Simulation summary

Within r2SCAN, SrAl2GeO6 [C2/c] (temp. 300 K) is found to have a median velocity of phonons carrying heat along the worst-conducting direction of 1.8 km s⁻¹ and a median phonon scattering time for heat-carrying modes in the direction of poorest heat conduction of 4.7 ps.

Zr3IrPd2 [Cmmm] was studied in r2SCAN, where its electric field gradient Vzz at Pd equals 1.65 ×10²¹ V/m², its EFG asymmetry parameter η at the Pd site equals 0.66, its magnitude of CQ(Pd) equals 26.3 MHz and its highest ν_NQR(Pd) equals 7.36 MHz.

LaSc3Te6 [P21/m] was studied in r²SCAN+rVV10 shifted to the HSE06 gap, where its refractive index at 589 nm in a direction 41° from the a axis equals 3.97, its refractive index nb at 589 nm equals 4.25 and its n at 589 nm along the indicatrix axis 22° from the crystallographic c axis equals 4.37.

Within r²SCAN + SOC, Bi3SbS6 [Cmc21] is found to have an electronic band gap at the r2SCAN+SOC level of 0.88 eV.

KAg2PTe4 [I-42m] was studied in HSE06, where its conduction-band effective mass equals 0.61 m0.

Within r2SCAN, Rb3AuGe4 [Pmmn] is found to have a shear modulus G of 10.3 GPa, a Young's modulus of elasticity of 26.3 GPa, a Poisson's ratio of 0.28, a ρ_calc of 4.64 g/cm³, a bulk modulus of elasticity of 18.6 GPa and a universal anisotropic index of 1.8.

ZnNi2O4 [P1] was studied in r²SCAN+U, where its net magnetization equals 0.23 T.

A neutral Si self-interstitial (Si_i) in CuRhSiS4 [Imma] (calculated in a cell of 56 atoms) was studied in BLYP, where its calculated widest DOS gap near the Fermi level EF equals 0.608 eV and its calculated E_LUMO − E_HOMO equals 0.071 eV.

BaAlGeF [P4/nmm] was studied in r2SCAN, where its atomic volume equals 22 Å³ per atom.

Within r2SCAN, the 121Sb Mössbauer spectrum of Ti6PtSb2 [P-62m] is found to have a δ(Sb) relative to InSb of 2.16 mm/s, a quadrupole coupling eQV_zz at the Sb site of -2.84 mm/s, an electric field gradient Vzz at Sb of 6.47 ×10²¹ V/m² and an EFG asymmetry parameter η at the Sb site of 0.00.

Within r2SCAN, the (20-1) surface of Sc5SeS5 [C2/m] (outermost layer Sc3SeS2, subsurface Sc2S3) is found to have a work function φ of 3.0 eV.

Hf2FeCo3 [R-3m] was studied in r2SCAN, where its ρλ product along the least favorable axis equals 18.0 ×10⁻¹⁶ Ω m² and its spin polarization of the current equals 46 %.

IrNi2MgB [P4/mmm] was studied in PET-OMat-S (machine-learned potential), where its heat of formation equals -0.3 eV per atom.

I-42m Cu2HgSiTe4(001) on F-43m InP(100), fit 2 was studied in r²SCAN+rVV10, where its interface separation energy equals 1.34 J/m2, its minimum interfacial distance equals 2.24 Å and its interface dipole equals -0.597 eV.

P-43m Cu3VS4(100) on I-4 Cu2ZnSnS4(001) was studied in r²SCAN+rVV10, where its minimum interfacial distance equals 2.26 Å.

Within r²SCAN+U, Co2(OH)3Cl [C2/m] is found to have a compression modulus of 60 GPa.

Sr2Rh3PtSb4 [P-4m2] was studied in r2SCAN, where its reflectivity at 450 nm equals 35 %, its reflectivity at 550 nm equals 46 %, its reflectivity at 633 nm equals 49 % and its reflectivity at 650 nm equals 51 %.

Nb3PSe3 [P63/m] was studied in r2SCAN, where its electric field gradient Vzz at Nb equals -2.90 ×10²¹ V/m², its EFG asymmetry parameter η at the Nb site equals 0.49, its magnitude of CQ(Nb) equals 22.4 MHz, its highest ν_NQR(Nb) equals 3.66 MHz, its electric field gradient Vzz at P equals -0.20 ×10²¹ V/m² and its EFG asymmetry parameter η at the P site equals 0.00.

Hf5Ge3/AlN (0001) was studied in r²SCAN with HSE06 band edges (remark: this method failed its lab check), where its ΦBn equals 1.86 eV and its ΦBp equals 3.75 eV.

Hole-type charge carriers in CaGaTaO5 [C2/c] was studied in r²SCAN + SOC, where its maximum power factor per unit relaxation time (PF/τ) at 300 K equals 14 ×10¹⁰ W/(m K² s), its maximum power factor per unit relaxation time (PF/τ) at 600 K equals 26 ×10¹⁰ W/(m K² s) and its maximum power factor per unit relaxation time (PF/τ) at 900 K equals 31 ×10¹⁰ W/(m K² s).

Within PBE0, Cu on the Ti site (Cu_Ti) in karrooite (MgTi2O5) [Cmcm] (Cu doping level: 8.33%) is found to have a calculated E_LUMO − E_HOMO of 2.384 eV, a net magnetic moment of the simulation cell (spin only) of 1 μB and a largest local magnetic moment (spin contribution) of 0.732 μB.

Within r2SCAN, ScPdIn2 [I4/mmm] is found to have a magnetization M of 0.0 μB per atom.

Within revPBE, weissbergite (TlSbS2) [P-1] is found to have an atomic volume of 41 Å³ per atom. In the lab, it shows a volume of 26.66 Å³/atom (diffraction).

Within r2SCAN, ThRh2Si2 [I4/mmm] is found to have a NN Rh–Si separation of 2.43 Å and a NN Th–Si separation of 3.16 Å.

Within BEEF-vdW, Cd2SnGeAs4 [I-42m] is found to have a density of states within about 0.2 eV of the Fermi energy of 0.149 states/eV per atom.

Within r2SCAN, AuZn [P213] is found to have an absorptive part of the interband relative permittivity at 0.5 eV of 53, an absorptive part of the interband relative permittivity at 0.75 eV of 91, an absorptive part of the interband relative permittivity at 1 eV of 54, an absorptive part of the interband relative permittivity at 1.25 eV of 36, an absorptive part of the interband relative permittivity at 1.5 eV of 27 and an absorptive part of the interband relative permittivity at 2 eV of 22.

Conduction-band electrons in AgAu3S2 [R-3m] was studied in HSE06 + SOC, where its Seebeck coefficient at 900 K and a carrier concentration of 1e+18 cm⁻³ equals -578 μV/K, its Seebeck coefficient at 900 K and a carrier concentration of 1e+19 cm⁻³ equals -384 μV/K, its Seebeck coefficient at 900 K and a carrier concentration of 1e+20 cm⁻³ equals -224 μV/K and its Seebeck coefficient at 900 K and a carrier concentration of 1e+21 cm⁻³ equals -126 μV/K.

Within r2SCAN, SnPb2STe2 [C2/m] is found to have an atomic volume of 31 Å³ per atom.

La3Ge5 [P-62c] was studied in r2SCAN, where its abs. cross section per particle volume (small sphere in water, 400–700 nm) equals 14 μm²/μm³ and its abs. cross section per particle volume (small sphere in water, 700–1350 nm) equals 4.2 μm²/μm³.

MgGaAlO4 [Imma] was studied in r2SCAN, where its electron effective mass mn* (density of states) equals 0.35 m0, its electron effective density of states (Nc) at 300 K equals 5.2e+18 cm⁻³, its energy separation between the two lowest conduction bands equals 2.14 eV, its mh equals 1.8 m0, its hole density-of-states effective mass equals 4.4 m0 and its effective DOS Nv (T = 300 K) equals 2.3e+20 cm⁻³.

In5AlP4As2 [P3m1] (biaxial ε∥ = +2.4%, (0001) plane) was studied in evGW0@r²SCAN, where its calculated smallest valence-to-conduction band gap at the same k-point equals 1.131 eV.

Nb2CTeSe [P3m1] was studied in r²SCAN+rVV10, where its Fermi-level DOS including spin-orbit effects equals 0.17 per eV per atom.